compound & method & cell volume [Å³] \\
\hline
UO3 (Mallinckrodt UO3, pseudotetragonal, I41/amd, Z = 16, cell with gamma 90.57 deg) & experiment & 948.4 \\
GdMnSi (P4/nmm, 6 atoms per cell, powder X-ray diffraction) & experiment & 115.4 \\
Al3Cu2 (τ3, P-3m1, 5 atoms per cell) & experiment & 74.38 \\
Nd3Si2S8I (C2/c, Z = 4, diffraction) & experiment & 1315 \\